Computed values

rhombohedral Y$_6$WO$_{12}$ (space group R$\bar{3}$), at a pressure of 8 GPa | DFT-r2SCAN | a-axis lattice constant: 9.621 angstrom | unit-cell edge length c: 9.184 angstrom | volumetric mass density: 6.153 g cm⁻³ | mean NN distance: 2.072 angstrom | minimum first-shell distance around W: 1.929 angstrom | longest W bond length in the first coordination shell: 1.929 angstrom [experiment: Y6WO12 (Fm-3m) at ambient pressure: density 6000 kg/m³; Y6WO12 (R-3) at ambient pressure: a = 9.755, c = 9.313 Å (powder X-ray diffraction)]
InCoCu2Sn8 (space group I4/mmm) | DFT-r2SCAN | lowest zone-center optical phonon frequency (negative if imaginary): 44.56 cm-1
hexagonal BaGa(BO$_3$)F$_2$ (space group P6$_3$/m) | DFT-r2SCAN | second-order elastic constant C$_{11}$: 169 GPa | second-order elastic constant C$_{12}$: 76.9 GPa | second-order elastic constant C$_{13}$: 40.8 GPa | second-order elastic constant C$_{33}$: 91.8 GPa | second-order elastic constant C$_{44}$: 41.0 GPa
CuAlO(AsO4) (space group P21/c), at 600 K | DFT-r2SCAN | a-axis lattice thermal conductivity of a single 100 nm grain: 2.4 W/m-K | κ$_L$ along b in a single 100 nm grain: 3.1 W/m-K | lattice thermal conductivity along the c axis within a single 100 nm grain: 2.1 W/m-K
triclinic Ge$_3$Se$_5$O (space group P1) | DFT-HSE06 | volumetric mass density: 4.513 g cm⁻³ | mean NN distance: 2.174 angstrom | a-axis lattice constant: 6.001 angstrom | b: 6.173 angstrom | unit-cell edge length c: 7.149 angstrom | mean bond length at the O site for 2-fold coordination: 1.775 angstrom
BaMgSbF (space group P4/nmm), at 600 K | r²SCAN+rVV10 | median mean free path of heat carriers: 12 nm | median group velocity of heat-carrying phonons: 2.0 km/s | τ$_{median}$ of heat-conducting phonons: 5.5 ps
monoclinic Ca$_3$RhSn$_3$ (space group C2/m), (1 1 0) face, 8.4 Å thick | DFT-r2SCAN | near-Fermi-level density of states (DOS, window half-width ≈ 0.2 eV): 0.397 states/eV per atom
monoclinic Sr$_8$In$_2$P (space group C2/m) | DFT-r2SCAN | shear modulus G: 8.8 GPa | Young's modulus: 22.6 GPa | Poisson ratio: 0.28 | volumetric mass density: 3.24 g cm⁻³ | bulk modulus (K): 16.6 GPa | universal anisotropy: 1.7
monoclinic CuBeGaSe$_3$ (space group Cm), silicon at the gallium position, under the most favorable growth conditions for the defect | r²SCAN with HSE06 band edges (remark: further charges may be stable) | formation energy at the VBM for charge state +1: 0.18 eV | formation energy at the VBM for charge state 0: 1.51 eV | formation energy at the VBM for charge state -1: 2.76 eV
cubic Mn$_4$N (tetramanganese nitride) (space group Pm$\bar{3}$m), +1.6% strain applied along the [111] axis | DFT-PBEsol (remark: doubtful) | net magnetization: 0.30 μ_B/atom [experiment: unstrained Mn4N (Pm-3m): saturation moment per atom 0.2 μB (0 K)]
zinc-blende AlP (space group F-43m), +0.5% biaxial strain in the (110) plane | OFR2 | V/N: 20.5 Å³/atom
hexagonal PuIr$_6$Si$_4$ (space group P$\bar{6}$m2) | DFT-r2SCAN | Pu-6d N(E$_F$) per eV per Pu atom: 0.19 | Pu-5f N(E$_F$) per eV per Pu atom: 1.62 | Ir-5d N(E$_F$) per eV per Ir atom: 0.40 | Si-3p N(E$_F$) per eV per Si atom: 0.097
monoclinic TiPd$_2$Au$_4$ (space group C2/m) | DFT-r2SCAN | shear modulus G: 49.8 GPa | Young's modulus: 136 GPa | Poisson ratio: 0.37 | volumetric mass density: 15.2 g cm⁻³ | bulk modulus (K): 168 GPa | universal anisotropy: 0.87
orthorhombic Pt$_3$Ni$_4$ (space group Immm) | WC | near-Fermi-level density of states (DOS, window half-width ≈ 0.2 eV): 1.494 states/eV per atom | spin polarisation of the electronic states near the Fermi level: -61.10 % | maximum local spin moment: 0.711 μB
tetragonal SrYPt$_2$ (space group P4/mmm) | DFT-r2SCAN | bare plasma frequency ω$_{pl}$: 5.46 eV | √⟨v_F²⟩: 7.68 ×10⁵ m/s | product of electrical resistivity ρ and carrier mean free path λ: 13.4 ×10⁻¹⁶ Ω m² | lowest Drude plasma frequency: 5.28 eV | maximum Drude plasma frequency: 5.54 eV | product of resistivity and electron mean free path along the most favourable axis: 13.3 ×10⁻¹⁶ Ω m²
orthorhombic La$_5$PtIn$_2$ (space group Pbam) | DFT-r2SCAN | average Bader volume per La atom: 27.8 Å³ | average Bader volume per Pt atom: 37.6 Å³ | average Bader volume per In atom: 42.0 Å³